Simulation summary

| compound | space group | case | functional | result | expt. |
|---|---|---|---|---|---|
| monoclinic FeCr2S4 (iron thiochromite) | #12 | - | r2SCAN+U and PBEsol+U | electronic dielectric constant 11.4; ε_ion 4.70; n 3.38; Δn 0.296; reflectivity below the band gap 0.295; electronic polarizability 22.7 Å³ per formula unit | FeCr2S4 (cubic spinel, Fd-3m): electronic permittivity 11.5 (single crystal, fit to infrared reflectivity) |
| CrAlMnO4 spinel | #74 | - | r2SCAN+U | r.m.s. amplitude of vibration of chromium parallel to the a axis at 298 K 0.058 angstrom; u_rms(Cr) along b at 298 K 0.055 angstrom; root-mean-square displacement of chromium along the c axis at 298 K 0.057 angstrom; r.m.s. amplitude of vibration of oxygen parallel to the a axis at 298 K 0.066 angstrom; u_rms(O) along b at 298 K 0.068 angstrom; root-mean-square displacement of oxygen along the c axis at 298 K 0.067 angstrom | - |
| monoclinic MnLi4SiO6 | #5 | - | r2SCAN+U | spacing between the uppermost valence band and the next one of like spin 0.11 eV | - |
| hexagonal La4N2BrCl | #187 | - | r²SCAN | interband part of Im ε(ω) at a photon energy of 0.5 eV 40; interband part of Im ε(ω) at a photon energy of 0.75 eV 31; interband part of Im ε(ω) at a photon energy of 1 eV 27; interband part of Im ε(ω) at a photon energy of 1.25 eV 16; interband part of Im ε(ω) at a photon energy of 1.5 eV 15; interband part of Im ε(ω) at a photon energy of 2 eV 6.5 | - |
| KSr3Zn2 | P4mm | - | SevenNet-0 (machine-learned potential) | stiffness matrix element C44 4.66 GPa; ν_VRH 0.293; polycrystalline longitudinal sound velocity 2.826 km/s; aggregate shear-wave velocity VS 1.528 km/s; Debye temperature from elastic constants 147.4 K | - |
| monoclinic TiTl2Sb2Se6 | #12 | - | r2SCAN+rVV10 | occupied Sb 5s band centre relative to the VBM -8.67 eV; Sb 5p electron count per atom (filled states) 2.4; Se 4p electron count per atom (filled states) 4.5; occupied Se 4p band centre relative to the VBM -3.01 eV | - |
| tetragonal Cu3MnTi8 | #123 | - | r²SCAN | plasma frequency 3.00 eV; r.m.s. Fermi speed 2.93 ×10⁵ m/s; ρ0λ product 18.0 ×10⁻¹⁶ Ω m²; lowest free-carrier plasma energy 1.94 eV; ωp,max 3.40 eV; ρλ product along the best axis 14.0 ×10⁻¹⁶ Ω m² | - |
| trigonal Cu2HfScGe2 | #156 | - | r²SCAN | ρλ figure of merit along the worst transport axis 27.7 ×10⁻¹⁶ Ω m² | - |
| monoclinic gallium sesquioxide | - | Ag in an interstitial position (Ag_i) | HSE | ZPL (e⁻ capture at q = +2) 3.26 eV; Franck–Condon shift for electron capture at charge +2 0.87 eV; peak emission energy Eem for electron capture at charge +2 (if radiative) 2.40 eV; emission bandwidth at 300 K for electron capture by a center of charge +2 0.62 eV | - |
| orthorhombic NaP5 | #62 | - | r²SCAN | shear elastic modulus 22 GPa; Young's modulus of elasticity 56 GPa | - |
| tetragonal InPd5Si | #123 | - | r²SCAN | mean Bader charge on palladium atoms -0.36 e; mean Bader charge on indium atoms 0.83 e; mean Bader charge on silicon atoms 0.98 e | - |
| (10-11) trigonal Ca2BaP2 surface | #164 | film thickness 3.6 Å | r²SCAN | surface EA 1.61 eV | - |